composition, source, cell volume [Å³]
"TaS2 (2H, P63/mmc, 6 atoms per cell)", lab-measured, 114.5
"TaTe2Cl6 (P-1, Z = 2, diffraction)", lab-measured, 517.4
"ZrFeSi (Pnma, Z = 4, single crystal, single-crystal X-ray diffraction)", lab-measured, 180.9
"Mn3GaC (Pm-3m, Z = 1, diffraction)", lab-measured, 59.14
"ZnS (F-43m, Z = 4, diffraction)", lab-measured, 158.7
"C9H10AgNO2 (P21, 46 atoms per cell, 292 K, diffraction)", lab-measured, 450.4
"Ca(OH)2 (portlandite, P-3m1, 5 atoms per cell)", lab-measured, 54.82
"Al2S3 (tetragonal, I41/amd, 80 atoms per cell)", lab-measured, 1472
"Li2HfTeO6 (R-3, hexagonal axes, 30 atoms per cell, single crystal, single-crystal XRD)", lab-measured, 316.3
"C7H7N5O2S (P-1, 44 atoms per cell, 296 K, diffraction)", lab-measured, 483.7
"PtPb4 (P4/nbm, Z = 2, powder X-ray diffraction)", lab-measured, 265.7
"V3Si (A15, Pm-3n, Z = 2, polycrystal, stoichiometric, arc-melted, powder x-ray diffraction)", lab-measured, 106.6